First-principles data

compound; space group; case; expt.; theory; remark; highest Γ-point phonon frequency [cm⁻¹]
Mo1 S4 Te2 W2; P3m1; -; -; r2SCAN+rVV10; "has imaginary modes; without LO-TO splitting"; 423
H4 La2 Te1; R-3m; -; -; PBEsol; without LO-TO splitting; 1035
Hf1 O8 Te3; Ia-3; -; -; r2SCAN; "has imaginary modes; without LO-TO splitting"; 881
Hf1 S3 Te1 Zr1; Cm; -1.5% isotropic strain within the (100) plane; -; rVV10; without LO-TO splitting; 304
C2 Ca1 N2 S2; C2/c; -; -; r2SCAN; without LO-TO splitting; 2088
Ba2 O2 Ru1 Se2; C2/m; -; -; r2SCAN; without LO-TO splitting; 621
Fe1 Rh2 Se4; C2/m; -; -; r2SCAN; without LO-TO splitting; 241
F5 Sr1 Ti1; C2/c; under 3 GPa; -; r2SCAN; without LO-TO splitting; 597
Nb2 Ni1; Fmmm; -; -; HISS; without LO-TO splitting; 235
TiAgZn2; Fm-3m; on the lattice of ZrAgZn2; -; HSE06; without LO-TO splitting; 201
chalcopyrite CuGaS2; -; -; highest zone-centre phonon 372 cm⁻¹ (chalcopyrite, Raman spectroscopy); r2SCAN0; without LO-TO splitting; 377
antifluorite Li2Te; Fm-3m; -; -; r2SCAN; without LO-TO splitting; 301